Simulation summary

- SnCu2 (I4/mmm): PBEsol density 8.944 g/cm³, mean distance to the nearest neighbour 2.603 Å, lattice constant a 3.391 Å, lattice constant c 7.939 Å, mean distance from the Sn site to its 10 nearest neighbours 2.728 Å
- NaNi2S3 (#166): r²SCAN+rVV10 density 3.70 g/cm³, energy above competing phases 35 meV/atom, cohesive energy 4.03 eV/atom
- hexagonal diamond silicon (#194), +1.5% strain applied along the [11-20] axis: r2SCAN lattice constant a 3.833 Å, lattice constant c 6.325 Å, density 2.297 g/cm³, mean distance to the nearest neighbour 2.352 Å, shortest distance from Si to its first shell of neighbours 2.352 Å, longest distance from Si to its first shell of neighbours 2.371 Å; vs measured: unstrained Si (diamond, Fd-3m): density = 2.32 g/cm³ (295 K); unstrained Si (δ-Si, α-La type, P63/mmc): a = 3.8, c = 6.28 Å (decompressed from β-Si)
- Rb2TlInCl6 (Fm-3m): HSE06 calculated band gap 3.16 eV
- NaTlSe2 (#122): r2SCAN density 5.00 g/cm³, energy above competing phases 8 meV/atom, cohesive energy 2.74 eV/atom
- LiC (Immm), at 2 GPa: LDA volume 10.4 Å³/atom; vs measured: LiC (Immm) at ambient pressure: volume = 11.99 Å³/atom (diffraction)
- ZnBeO2 (I-42d): r2SCAN density 4.91 g/cm³, energy above competing phases 43 meV/atom, cohesive energy 4.98 eV/atom
- NaBSe2 (Amm2): PBE shear modulus (Hill average) 7.97 GPa, Young's modulus (Hill average) 21.28 GPa, highest zone-centre vibration of the computed cell 829.9 cm⁻¹, Poisson's ratio (Hill average) 0.335, longitudinal speed of sound in a polycrystal 3.238 km/s, transverse speed of sound in a polycrystal 1.614 km/s